Calculated properties

At the DFT-r2SCAN level, NiBaS2 (space group P4/nmm) shows a volume of 22.4 Å³ per atom. Experiment gives NiBaS2 (P4/nmm) a volume of 21.82 Å³/atom (diffraction).